| crystal | symmetry | system | experiment | functional | remark | result |
|---|---|---|---|---|---|---|
| Hf₅Ge₃N | P6₃/mcm | - | - | DFT-r2SCAN | - | theoretical energy band gap 0.00 eV |
| hexagonal Ti(0001)/zinc-blende BN(110) junction | - | - | - | r²SCAN+rVV10 | - | shortest nearest-neighbour distance across the interface 1.95 Å; interface dipole (ID) -0.70 eV |
| Y₃Ge₆N₁₁ | P4bm | - | - | DFT-r2SCAN | signs depend on the cell's orientation | second-order nonlinear coefficient d33 -6.01 pm/V; second-order nonlinear coefficient d31 4.50 pm/V |
| Pb₂O₃ | Cmcm | - | - | r²SCAN with spin–orbit coupling | The undoped crystal's own electrons and holes change the coefficient by 10 μV/K or more up to 10¹⁸ per cm³ at 900 K, and the second set's often at heavier doping and lower temperature too. Those values hang on the gap, and on giving electrons and holes the same relaxation time. r2SCAN usually makes a gap too narrow. HSE06 gives these bands a gap of 1.86 eV | thermopower S (undoped, T = 900 K) -449 μV/K |
| monoclinic ZrO₂ | P2₁/c | (La_Zr + Sr_Zr) complex | - | DFT-r2SCAN | the host may rearrange around La_Zr–Sr_Zr(-1) | ε(-/3-) − E_v 0.99 eV |
| C₄H₁₆B₁₀ | C2/c | - | - | r²SCAN+rVV10 shifted to the HSE06 gap | - | refractive index at 589 nm for light polarized along b 1.75; c-axis refractive index at 589 nm 1.76; refractive index at 589 nm normal to the bc plane 1.78 |
| LaMg₆Ge₂ | P4/mmm | - | - | DFT-r2SCAN | - | EFG tensor eigenvalue V_zz for La 3.97 ×10²¹ V/m²; η of the EFG at La 0.00; magnitude of e²qQ/h at the La site 19.8 MHz; highest ν_NQR(La) 4.23 MHz; EFG tensor eigenvalue V_zz for Ge 9.16 ×10²¹ V/m²; η of the EFG at Ge 0.00 |
| SrV3O7 | Pnma | - | - | r²SCAN+U | - | electron DOS mass m_de 14 mₑ; effective density of states at the conduction band edge at 300 K 1.3e+21 cm⁻³; gap to the next-higher conduction band in the same spin channel 0.00 eV; hole effective mass 10 mₑ; hole DOS effective mass 13 mₑ; effective density of states in the valence band at 300 K 1.1e+21 cm⁻³ |
| Cs2Mg3MoF12 | C2/m | - | - | r²SCAN+U | - | cell volume per atom 15.8 Å3/atom |
| KMgUBr6 | P-31c | - | - | r²SCAN+U | - | energy above the ground-state hull 33 meV per atom; D_calc 4.00 g cm⁻³ |
| zinc-blende BAs | - | (As_B + V_B) complex | - | DFT-HSE06 | shallow levels aren't counted | highest stable charge state 1 e; lowest stable net charge -1 e |
| SrRuO₃ | R3̄c | - | SrRuO3 (orthorhombic perovskite, Pnma): saturation moment per atom 0.32 μB (single crystal, magnetization) | DFT-r2SCAN | - | magnetic moment per atom 0.40 μB per atom |
| Ba₂Ag₅Zn₅ | Pmmm | - | - | DFT-r2SCAN | - | interband ε_2 at 0.5 eV 73; interband ε_2 at 0.75 eV 52; interband ε_2 at 1 eV 34; interband ε_2 at 1.25 eV 23; interband ε_2 at 1.5 eV 17; interband ε_2 at 2 eV 13 |
| BaSc2(SeO3)4 | P-1 | - | - | DFT-HSE06 | - | ε_∞ 3.16; index of refraction (n) 1.78; Δn 0.125; R (below E_g) 0.078; α_el 30.1 Å³ per formula unit |
| (201̄)-oriented Bi₃S₄ surface | C2/m | terminated by BiS over S | - | r²SCAN+rVV10 | - | perpendicular relaxation of the outermost bismuth atoms away from the slab's central plane -0.11 Å; perpendicular relaxation of the outermost sulfur atoms away from the slab's central plane 0.07 Å |
| NiIr6Ga5 | Immm | - | - | DFT-r2SCAN | - | second-order elastic constant C11 379 GPa; second-order elastic constant C12 208 GPa; second-order elastic constant C13 158 GPa; second-order elastic constant C22 343 GPa; second-order elastic constant C23 204 GPa; second-order elastic constant C33 386 GPa |